First-principles data

[r2SCAN with HSE06 band edges] CuMgVO4 (Cmcm), Zn on Cu's site (remark: further charges may be stable): charge-state transition level (+/0) referenced to the VBM = 1.63 eV, donor ionization energy (+/0) = 1.01 eV
[r2SCAN+U+rVV10 and HSE06] hexagonal cesium vanadium trichloride (CsVCl3) (P6_3/mmc, No. 194): maximum polar-mode LO frequency ω_LO = 324 1/cm
[PBEsol] tetragonal Ru3Ir2NiAl2(1 1 0) surface (P4/mmm, No. 123), 3.9 Å film: electron work function = 5.0 eV
[r²SCAN] monoclinic yttrium oxyorthogermanate (Y2GeO5) (P2_1/c, No. 14): Fröhlich polaron constant α of conduction electrons = 2.02, polaron binding energy E_pol (electron) = 137 meV, conduction-band polaron mass = 0.74 m_e, hole Fröhlich coupling constant = 6.58, mean polar LO phonon energy = 66 meV
[r2SCAN+rVV10] amorphous Si65H22N7C6 at 2.010 g/cm³ (remark: a learned potential made the glass): elastic modulus = 81.579 GPa, mean bond length ⟨d⟩ = 2.239 Å, formation energy per atom (E_form) = 0.071 eV per atom, pressure = -0.974 GPa
[r²SCAN] PdNb4S8 (P63/mmc): reflectance at 450 nm = 40 %, reflectance at 550 nm = 35 %, reflectance at 633 nm = 29 %, reflectance at 650 nm = 28 %
[r2SCAN with HSE06 band edges] ScWN3 (R3c), N vacancy, in equilibrium with the phases into which the crystal would decompose (remark: further charges may be stable): energy of defect formation with the Fermi level at the gap centre = -0.21 eV
[r²SCAN] Sr4AlRuO8 (Cmmm): Néel transition temperature = 40 K, mean-field transition temperature T_MF = 97 K, Weiss temperature = -100 K, magnon energy bandwidth = 17 meV, largest spin-wave velocity = 10 km s⁻¹
[r²SCAN] Mg2Ga5Al (Pbam): avg. Bader vol. (Mg) = 6.2 Å3, avg. Bader vol. (Ga) = 22.4 Å3, avg. Bader vol. (Al) = 17.0 Å3
[r²SCAN] Cu2ZnSi0.5Sn0.5S4 (Pmn2_1, No. 31), random solid solution: formation energy = -0.6 eV per atom
[r2SCAN+rVV10] tetragonal lutetium oxyiodide (LuOI) (P4/nmm, No. 129): bulk elastic modulus = 40 GPa
[r²SCAN] orthorhombic Ca3Ga2Si2 (Immm, No. 71): stiffness coefficient c44 = 30.4 GPa, stiffness coefficient c55 = 44.0 GPa, stiffness coefficient c66 = 41.6 GPa
[r²SCAN] Ca2HoTaO6 (P21/c), at 300 K: a-axis phonon thermal conductivity κ_ph = 3.0 W m-1 K-1, b-axis lattice thermal conductivity = 2.9 W m-1 K-1, lattice thermal conductivity along [001] = 3.1 W m-1 K-1
[Meep, on r2SCAN] orthorhombic Y4PtCu3 (Pmm2, No. 25): wire-grid polarisation extinction ratio for 365 nm light = 19.4 dB, wire-grid polarizer transmittance at 365 nm = 64 %
[HSE06] non-crystalline ZrSiO4, copper interstitial defect (Cu(i)), mean over sites (remark: this method failed its lab check; a learned potential made the glass): charge-state transition level (2+/+) referenced to the VBM = 1.90 eV, charge-state transition level (2+/+) under the CBM = 3.67 eV, charge-state transition level (+/0) referenced to the VBM = 4.85 eV, donor ionization energy (+/0) = 0.72 eV, acceptor ionization energy (0/-) = 4.58 eV, charge-state transition level (0/-) under the CBM = 0.98 eV
[r2SCAN+rVV10] rhombohedral K2TlInBr6 (R3, No. 146): V_zz at the Tl nucleus = 3.21 ×10²¹ V/m², Tl-site field-gradient asymmetry parameter = 0.00, V_zz at the In nucleus = 0.21 ×10²¹ V/m², In-site field-gradient asymmetry parameter = 0.00, size of the In NMR quadrupolar coupling C_Q = 3.92 MHz, highest-frequency In NQR line = 0.653 MHz
[HSE06 + spin-orbit coupling] Sr2Bi (I4/mmm), electrons: Seebeck coefficient at 900 K and a carrier concentration of 1e+18 cm⁻³ = -26 μV K⁻¹, Seebeck coefficient at 900 K and a carrier concentration of 1e+19 cm⁻³ = -28 μV K⁻¹, Seebeck coefficient at 900 K and a carrier concentration of 1e+20 cm⁻³ = -39 μV K⁻¹, Seebeck coefficient at 900 K and a carrier concentration of 1e+21 cm⁻³ = -72 μV K⁻¹
[r2SCAN shifted to the HSE06 gap] orthorhombic CuInZrSe3 (Cmcm, No. 63): calculated absorption edge offset above E_g = 0.22 eV, threshold energy for direct absorption of 10 per micrometer = 1.85 eV, α at 589 nm (direct transitions only) = 15 per μm, photovoltaic efficiency limit of a 0.5 μm film from direct optical transitions = 23.1 %
[r²SCAN] triclinic KZnPd2F8 (P-1, No. 2): electron effective mass m_n* (density of states) = 3.4 m_e, effective DOS N_c (T = 300 K) = 1.5e+20 cm⁻³, energy distance to the next-lowest conduction band with the same spin orientation = 1.54 eV, spin splitting between the conduction band edges = 1.35 eV, effective hole mass = 4.5 m_e, valence-band density-of-states effective mass = 5.5 m_e
[r²SCAN] tetragonal Cr2Pd9Cu (P4/mmm, No. 123): size of the Cu NMR quadrupolar coupling C_Q = 1.72 MHz, highest-frequency Cu NQR line = 0.859 MHz
[r²SCAN] hexagonal Pd2AsTe (P-6m2, No. 187): interband imaginary permittivity ε″ at 3 eV = 7.2, interband imaginary permittivity ε″ at 5 eV = 6.1
[GLLB-SC] trigonal KAgPtF6 (P312, No. 149), -2% biaxial strain in the (0001) plane: calculated electronic band gap = 4.0 eV
[HSE06] rhombohedral TaMo2N3 (R32, No. 155): atomic volume = 10 Å^3/atom
[r²SCAN] tetragonal SrPtAl6 (P4/mmm, No. 123) (remark: metallic, and in good metals electrons carry most of the heat): B/G = 1.72, longitudinal acoustic velocity = 5.65 km s⁻¹, transverse sound velocity = 3.24 km s⁻¹, average sound speed v_avg = 3.59 km s⁻¹, Debye temperature = 394 K, κ_L,min = 0.92 W m-1 K-1
[r2SCAN+rVV10] InSe(0001) (P6_3/mmc) on top of rhombohedral Ag3AsSe3(11-20): interfacial work of separation = 0.251 J/m^2, shortest interfacial contact distance = 2.74 Å, dipole potential step across the interface = -0.588 eV
[r²SCAN] cubic Sc2RhAl (Fm-3m, No. 225): calculated electronic band gap = 0.0 eV
[r²SCAN] cubic Fe13Ge3 (Pm-3m, No. 221): ΔV_ZP/V_static = 0.59 % of volume, V(300 K) = 12.20 Å^3/atom, density ρ at T = 300 K = 8.03 g/cc, bulk modulus without zero-point or thermal effects = 154 GPa, bulk modulus at 0 K = 152 GPa, bulk modulus at 300 K = 149 GPa
[r²SCAN] monoclinic HfTi5C5 (C2/m, No. 12) (remark: metallic, and in good metals electrons carry most of the heat): κ_e (Wiedemann–Franz, 300 K) = 23 W m-1 K-1, B/G = 1.35, longitudinal acoustic velocity = 8.38 km s⁻¹, transverse sound velocity = 5.12 km s⁻¹, average sound speed v_avg = 5.65 km s⁻¹, Debye temperature = 744 K, κ_L,min = 2.0 W m-1 K-1
[r²SCAN] tetragonal barium chromate (BaCrO4) (I4_1/a, No. 88): atomic volume = 16 Å^3/atom; vs experimental value: BaCrO4 (Pnma): volume 15.38 Å³/atom (diffraction)
[r2SCAN+rVV10] rhombohedral In7S10 (R32, No. 155), at 600 K: a-axis phonon thermal conductivity κ_ph = 0.52 W m-1 K-1, b-axis lattice thermal conductivity = 0.52 W m-1 K-1, lattice thermal conductivity along [001] = 0.85 W m-1 K-1
[r2SCAN + spin-orbit coupling] Nb3S5 (P1), holes (remark: The undoped crystal's own electrons and holes change the coefficient by 10 μV/K or more up to 10²⁰ per cm³ at 300 K, up to 10²⁰ at 600 K and up to 10²⁰ at 900 K, and the second set's often at heavier doping and lower temperature too. Those values hang on the overlap, and on giving electrons and holes the same relaxation time. r2SCAN can close a real gap. HSE06 gives these bands no gap): Seebeck coefficient at 600 K and a carrier concentration of 1e+18 cm⁻³ = 65 μV K⁻¹, Seebeck coefficient at 600 K and a carrier concentration of 1e+19 cm⁻³ = 65 μV K⁻¹, Seebeck coefficient at 600 K and a carrier concentration of 1e+20 cm⁻³ = 71 μV K⁻¹, Seebeck coefficient at 600 K and a carrier concentration of 1e+21 cm⁻³ = 41 μV K⁻¹
[HSE06 + spin-orbit coupling] triclinic Bi4Nb2O11 (P-1, No. 2), negative charge carriers (e⁻): peak thermoelectric power factor per relaxation time at 300 K = 8.3 ×10¹⁰ W/(m K² s), peak thermoelectric power factor per relaxation time at 600 K = 11 ×10¹⁰ W/(m K² s), peak thermoelectric power factor per relaxation time at 900 K = 12 ×10¹⁰ W/(m K² s)